First-principles data

Q: What does HSEsol give for Nb<sub>6</sub>CN<sub>5</sub> (Amm2)?
A: The mean atomic volume is 11.2 Å³ per atom.

Q: What does DFT (r2SCAN) give for RuSrNaO<sub>4</sub> (I4mm)?
A: The mean atomic volume is 13.1 Å³ per atom.

Q: What does r²SCAN+rVV10 give for ZrBa<sub>2</sub>GeO<sub>6</sub> (Fm-3m)?
A: The mean atomic volume is 13.1 Å³ per atom.

Q: What does r²SCAN0+SOC give for MgHg3S4 (I-42m)?
A: The mean atomic volume is 24.5 Å³ per atom.

Task: estimate the DFT (r2SCAN) result for Ga<sub>4</sub>Ir<sub>2</sub>RuSr (R-3m).
Answer: mean atomic volume 17.7 Å³ per atom

Experiment gives ICl (P21/c) a volume of 35.72 Å³/atom (diffraction).
Task: estimate the vdW-DF3-opt2 result for ICl (P2<sub>1</sub>/c).
Answer: mean atomic volume 32.5 Å³ per atom

Task: estimate the DFT (r2SCAN) result for Ir<sub>9</sub>MgSc<sub>6</sub>Lu<sub>2</sub> (R-3).
Answer: mean atomic volume 16.8 Å³ per atom

Task: estimate the r²SCAN+rVV10 result for Cs3UPu2S6 (C2/m).
Answer: mean atomic volume 30.2 Å³ per atom